Calculated properties

## tetragonal GaAl2N3 (#129)
BLYP results
calculated lowest direct band-gap energy E_dir: 1.866 eV
measured: GaAl2N3 (alloy, P63mc): band gap 4.87 eV (film, optical transmittance and reflectance)